| compound | space group | system | theory | remark | result | measured |
|---|---|---|---|---|---|---|
| Li15Mg6Cu15Sb4 | P-3m1 | - | DFT-r2SCAN | - | net moment 0.00 μB/atom | - |
| BaNaH₃ | Pm-3m | - | r2SCAN+rVV10 | - | energy of formation -0.49 eV/atom | - |
| SnCdLa₂O₆ | P2₁/c | - | DFT-r2SCAN | - | net moment 0.00 μB/atom | - |
| NiPO₄ | C2/c | - | DFT-r2SCAN | - | density 4.28 g/cm³; cohesive energy 5.00 eV/atom; states at Fermi level 0.08 per eV per atom | - |
| ordered Zr₀.₅Ti₀.₅O₂ | P2/c | - | DFT-r2SCAN | - | shear modulus 87 GPa; Young's modulus 228 GPa | Zr0.5Ti0.5O2 (alloy, Pbcn): Young's modulus = 161 GPa (impulse excitation on ceramics of several porosities) |
| PbBi₂O₆Te | Cmc2₁ | - | DFT-r2SCAN | - | static permittivity 37.8 | - |
| DySbTe | P4/nmm | - | DFT-PBE | - | density 8.07 g/cm³; energy above competing phases -56 meV/atom; states at Fermi level 0.25 per eV per atom | - |
| SbPO₄ | P2₁/m | (010) surface, 18.2 Å film | HSE06@PBE | - | calculated smallest direct gap 5.028 eV | - |
| Eu₂PBr | R-3m | - | DFT-r2SCAN | - | largest atomic moment 6.81 μB; magnetisation 1.40 T; size of the spin polarisation at Fermi level 100 %; lead of parallel spins over the best other order 6 meV per magnetic atom | - |
| WPo₃O₉ | R-3 | - | DFT-r2SCAN | - | density 8.71 g/cm³; energy above competing phases 45 meV/atom; cohesive energy 4.50 eV/atom | - |
| wurtzite CdTe | P63mc | +1% uniaxial strain along [1-100], other dimensions held | DFT (LDA) | - | hole mass (harmonic mean over directions) 0.150 m_e; energy relative to the unstrained cell 0.683 meV/atom; uniaxial stress, positive in tension 0.651 GPa | unstrained CdTe (F-43m): hole mass = 0.72 mₑ (of the heavy hole) |
| ZnFe₇As₈ | Pbam | - | DFT-r2SCAN | - | energy of formation -0.03 eV/atom | - |
| HgZnS2 | Cm | - | DFT-PBEsol | - | hole mass (harmonic mean over directions) 0.161 m_e | - |
| WRaO₄ | I4₁/a | temperature: 600 | DFT-PBEsol | - | lattice thermal conductivity in its best direction at 600 K by the Boltzmann equation in PBEsol 1.08 W/(m K); lattice thermal conductivity in its worst direction at 600 K by the Boltzmann equation in PBEsol 0.97 W/(m K); ratio of the best direction's lattice thermal conductivity to the worst's at 600 K by the Boltzmann equation in PBEsol 1.11; mean lattice thermal conductivity with one isotope of each element at 600 K by the Boltzmann equation in PBEsol 1.04 W/(m K); mean width of the phonons, as a share of their frequency, at 600 K by the Boltzmann equation in PBEsol 7.7 %; free path beyond which half of the heat is carried at 600 K by the Boltzmann equation in PBEsol 7.6 nm | - |
| NiWP₂ | P6₃/mmc | - | phonons alone in r2SCAN, at 300 K | - | mean free path of electrons at 300 K in r2SCAN 11.8 nm | - |
| Ca2ZnN2 | I4/mmm | at 8 GPa | DFT-PBEsol | - | volume 14.4 Å³/atom | Ca2ZnN2 (I4/mmm) at ambient pressure: volume = 16.26 Å³/atom (diffraction) |
| B1 MgS | - | - | DFT (LDA) | - | depth of absorption at 30.4 nm by TDDFT 762.9 nm; depth of absorption at 58.4 nm by TDDFT 25.4 nm; reflectance at 30.4 nm by TDDFT 0.12 %; reflectance at 58.4 nm by TDDFT 7.1 %; depth of absorption at 30.4 nm over that at 58.4 nm 30.0 | - |
| NbHfN | P4/nmm | - | PET-OMat-S (machine-learned potential) | - | lowest optical phonon at the zone centre (negative if imaginary) 116.8 cm⁻¹ | - |
| MgLi₂GeO₄ | Pc | - | DFT-r2SCAN | - | density 3.35 g/cm³; energy above competing phases -15 meV/atom; cohesive energy 4.87 eV/atom | - |
| TiWMoAl | F-43m | - | DFT-PBEsol | - | lowest optical phonon at the zone centre (negative if imaginary) 131.0 cm⁻¹ | - |
| rock-salt LaS | - | +3% biaxial strain in the (001) plane | RPBE | - | density of states within about 0.2 eV of the Fermi level 0.661 states/eV per atom; mean Fermi velocity 6.168 10⁵ m/s; Drude plasma energy (mean over directions) 5.286 eV; Drude plasma energy (in the basal plane) 5.155 eV; Drude plasma energy (along c) 5.540 eV; resistivity times mean free path, ρλ (mean over directions) 12.14 10⁻¹⁶ Ω m² | - |
| FeYB | P4/nmm | - | r2SCAN+rVV10 | the magnetic order is undecided | net moment 0.54 μB/atom | - |
| 4H-SiC crystal grown in hydrogen (10^−1 bar, 1950 °C, anion share 1) with Mg incorporated at 10^19.3 cm⁻³ | - | - | HSE06 defect energies in mass action | hydrogen from H2 or its compound with the anion, whichever gives it the lower chemical potential | supersaturation 1.73 eV | - |
| Zn₃Co₂Sc | Cmmm | - | DFT-r2SCAN | - | net moment 0.00 μB/atom | - |
| edgarbaileyite (Hg₆Si₂O₇) | - | - | DFT-r2SCAN | - | density 8.90 g/cm³; energy above competing phases -37 meV/atom; cohesive energy 3.54 eV/atom | density = 9.11 g/cm³ (edgarbaileyite, calculated from cell data, X-ray cell) |
| Sn₅Bi₂Te₆Se₂ | P-3m1 | - | r2SCAN+rVV10 | - | energy of formation -0.30 eV/atom | - |
| PtPdFe | P4/mmm | - | DFT-r2SCAN | - | density 13.84 g/cm³; energy above competing phases -8 meV/atom; cohesive energy 5.08 eV/atom; states at Fermi level 0.44 per eV per atom | - |
| Rh₃Cu overlayer on Ir(111) (+1.5% strain, 180 °C) | - | - | RPBE | - | d-band centre -1.62 eV; lowest exchange energy with the second layer 0.27 eV | - |
| ordered Sc₀.₅In₀.₅N | R3m | +1.6% biaxial strain in the (0001) plane | DFT (LDA) | - | calculated smallest direct gap 1.325 eV | - |
| Ti₁₂Hg₇Sr₅O₃₆ | Immm | - | DFT-r2SCAN | - | volume 11.6 Å³/atom | - |
| Sm3CuGeS7 | P63 | - | DFT-r2SCAN | 4f moments left out | net moment 0.00 μB/atom | - |
| TiCl4 | I-42m | no spin | DFT-PBE | - | density 1.49 g/cm³; cohesive energy 3.86 eV/atom | TiCl4 (P21/c): density = 2.0279 g/cm³ (solid at the triple point) |